Compound, Space group, Case, Method, Result, experimental value
La2AlGaO6, R-3, -, GGA-PBE, static k value 33.5, -
ErRh2Si, Cmcm, -, GGA-PBE, G 47.5 GPa; Young's modulus 129 GPa, -
K2Mn5O10, C2/m, -, r²SCAN, magnetic moment 0.00 μB per atom, -
stishovite (silicon(IV) oxide), P42/mnm, 7.5 GPa, GW (G0W0@PBE), computed band gap Eg 8.38 eV, "SiO2 (P42/mnm) at ambient pressure: optical gap = 8.75 eV (single crystal, 290 K, optical absorption threshold)"